formula, symmetry, case, method, remark, result, experiment
pyrochlore Gd₂Ti₂O₇, -, -, r²SCAN, -, heat capacity at constant volume (50 K) 43 J/(mol K); heat capacity at constant volume (100 K) 94 J/(mol K); heat capacity at constant volume (200 K) 174 J/(mol K); heat capacity at constant volume (298 K) 216 J/(mol K); heat capacity at constant volume (600 K) 256 J/(mol K); heat capacity at constant volume (1000 K) 267 J/(mol K), -
Fe4Pd7Pt, P-1, -, r²SCAN, -, convex hull distance ΔE_hull 63 meV/atom; E_coh 4.55 eV per atom; electronic density of states at the Fermi level N(EF) 0.68 per eV per atom; Sommerfeld parameter γ from the bare DOS at EF 19.3 mJ/(mol K²); calculated density 11.3 g/cm3; ΔHf (incl. SOC) -0.124 eV per atom, -
ScCr2Pd9, P4/mmm, -, r²SCAN, -, convex hull distance ΔE_hull 3 meV/atom; E_coh 4.39 eV per atom; electronic density of states at the Fermi level N(EF) 0.94 per eV per atom; Sommerfeld parameter γ from the bare DOS at EF 26.6 mJ/(mol K²); calculated density 10.15 g/cm3, -
Ti₂MoZr₆N₃, "C2/m, No. 12", under uniaxial strain of -3% in the [010] direction, PBEsol+DMFT, -, γ 30.16 mJ/(mol K²), -
CrCo, "Pmma, No. 51", "(001) face, 17.2 Å thick film", PBEsol+DMFT, -, γ 8.044 mJ/(mol K²), -
Ca₂MgAu₃, "P-3m1, No. 164", -, r²SCAN, -, convex hull distance ΔE_hull 50 meV/atom; E_coh 3.41 eV per atom; electronic density of states at the Fermi level N(EF) 0.51 per eV per atom; Sommerfeld parameter γ from the bare DOS at EF 7.20 mJ/(mol K²); calculated density 8.87 g/cm3; ΔHf (incl. SOC) -0.725 eV per atom, -
Li3Ba2GaBi4, P-4m2, -, r2SCAN+rVV10, -, convex hull distance ΔE_hull 3 meV/atom; E_coh 3.01 eV per atom; electronic density of states at the Fermi level N(EF) 0.17 per eV per atom; Sommerfeld parameter γ from the bare DOS at EF 4.1 mJ/(mol K²); calculated density 7.07 g/cm3; ΔHf (incl. SOC) -0.746 eV per atom, -
Ta₂IrPd₆, "C2/m, No. 12", -, r²SCAN, -, convex hull distance ΔE_hull 82 meV/atom; E_coh 5.71 eV per atom; electronic density of states at the Fermi level N(EF) 0.52 per eV per atom; Sommerfeld parameter γ from the bare DOS at EF 11.07 mJ/(mol K²); calculated density 14.42 g/cm3; ΔHf (incl. SOC) -0.411 eV per atom, -
Ag₉In₄(s), -, -, r²SCAN, -, ΔV/V on formation from the elements -6.21 %; ΔHf -70.3 kJ/mol; energy above the convex hull of competing phases -18 kJ/mol, -
ScZrNi2, Cmmm, -, PBEsol+DMFT, -, γ 10.500 mJ/(mol K²), -
HoVO₄, "I4₁/a, No. 88", -, "r2SCAN, harmonic, at constant volume", -, harmonic phonon specific heat Cph at 298 K using the r2SCAN functional 110.4 J/(mol K), -
NbMo₃Fe₈, "P3m1, No. 156", -, r²SCAN, -, convex hull distance ΔE_hull 120 meV/atom; E_coh 4.96 eV per atom; electronic density of states at the Fermi level N(EF) 0.60 per eV per atom; Sommerfeld parameter γ from the bare DOS at EF 16.9 mJ/(mol K²); calculated density 8.65 g/cm3, -
Pd₂In with 3/16 substitution of Pd atoms by Au, -, -, r²SCAN, -, ΔV/V on formation from the elements -11.3 %; ΔHf -0.528 eV/atom; energy above the convex hull of competing phases -0.013 eV/atom, -
ScAsO₃, "R3m, No. 160", -, r²SCAN, -, heat capacity at constant volume (50 K) 15.5 J/(mol K); heat capacity at constant volume (100 K) 39.5 J/(mol K); heat capacity at constant volume (200 K) 75.5 J/(mol K); heat capacity at constant volume (298 K) 95.0 J/(mol K); heat capacity at constant volume (600 K) 115.5 J/(mol K); heat capacity at constant volume (1000 K) 121.0 J/(mol K), -
CuNb₂O₆, "P2₁/c, No. 14", element: Cu, "a learned potential, harmonic, on a structure that the potential relaxed and DFT didn't", -, edge ratio ν_high/ν_low of the lowest-lying vibrational band gap predicted by an ML potential (1 for a gapless spectrum) 1.03; zero-point vibrational energy (ZPVE) from a machine-learning interatomic potential 69.0 meV/atom; vibrational entropy at 298 K from a machine-learning potential 170.1 J/(mol K); Cu-projected average phonon frequency ⟨ω⟩ (ML potential) 189 cm⁻¹, -
Ba₂CaSe₃, "P-3m1, No. 164", -, r²SCAN, -, entropy S at T = 298.15 K 254.04 J/(mol K), -
YTa₂N₄, "Cmcm, No. 63", -, r²SCAN, -, convex hull distance ΔE_hull 0.0 meV/atom; E_coh 7.17 eV per atom; electronic density of states at the Fermi level N(EF) 0.16 per eV per atom; Sommerfeld parameter γ from the bare DOS at EF 2.66 mJ/(mol K²); calculated density 10.3 g/cm3; ΔHf (incl. SOC) -1.563 eV per atom, -
Ba₂(NO₃)(OH)₃, "P-62m, No. 189", -, r²SCAN, -, phonon entropy Sph(50 K) 41 J/(mol K); phonon entropy Sph(100 K) 103 J/(mol K); phonon entropy Sph(200 K) 204 J/(mol K); phonon entropy Sph(298 K) 278 J/(mol K); phonon entropy Sph(600 K) 437 J/(mol K); phonon entropy Sph(1000 K) 568 J/(mol K), -
o-HfO₂, "Pca2₁, No. 29", -, r²SCAN, -, volume V at T = 300 K 11.24 Å³/atom; density ρ at T = 300 K 10.37 g/cm3; B_static 223 GPa; bulk modulus at 0 K 216 GPa; bulk modulus at 300 K 211 GPa; heat capacity at constant pressure (T = 300 K) 57.3 J/(mol K), "HfO2 (P21/c): volume = 11.53 Å³/atom (diffraction); HfO2 (PbCl2 type, Pnma): bulk modulus = 340 GPa; HfO2 (phase not stated): density = 10.2 g/cm³, heat capacity = 60.25 J/(mol K) (298.15 K)"
AuGa₅, "C2/m, No. 12", -, r²SCAN, -, convex hull distance ΔE_hull 113 meV/atom; E_coh 2.94 eV per atom; electronic density of states at the Fermi level N(EF) 0.30 per eV per atom; Sommerfeld parameter γ from the bare DOS at EF 4.32 mJ/(mol K²); calculated density 8.31 g/cm3; ΔHf (incl. SOC) -0.010 eV per atom, -
amorphous Ge₂₉Se₇₁, -, -, r2SCAN+rVV10, a learned potential made the glass, vibrational entropy at 300 K 4.81 k_B per atom; zero-point energy per atom 28.8 meV/atom, -
AlSiCN, "P3m1, No. 156", -, r²SCAN, -, phonon entropy Sph(50 K) 0.4 J/(mol K); phonon entropy Sph(100 K) 3.6 J/(mol K); phonon entropy Sph(200 K) 18.0 J/(mol K); phonon entropy Sph(298 K) 36.4 J/(mol K); phonon entropy Sph(600 K) 86.8 J/(mol K); phonon entropy Sph(1000 K) 132.8 J/(mol K), -
Pu2C2Cl, C2/c, -, r²SCAN, -, convex hull distance ΔE_hull 0.0 meV/atom; E_coh 5.59 eV per atom; electronic density of states at the Fermi level N(EF) 0.74 per eV per atom; Sommerfeld parameter γ from the bare DOS at EF 8.80 mJ/(mol K²); calculated density 10.07 g/cm3; ΔHf (incl. SOC) -0.969 eV per atom, -
CuMgCrTe₃, "P3m1, No. 156", -, "PET-OMat, harmonic, on a structure that the potential relaxed and DFT didn't", -, edge ratio ν_high/ν_low of the lowest-lying vibrational band gap predicted by an ML potential (1 for a gapless spectrum) 1; zero-point vibrational energy (ZPVE) from a machine-learning interatomic potential 23.5 meV/atom; vibrational entropy at 298 K from a machine-learning potential 244.2 J/(mol K), -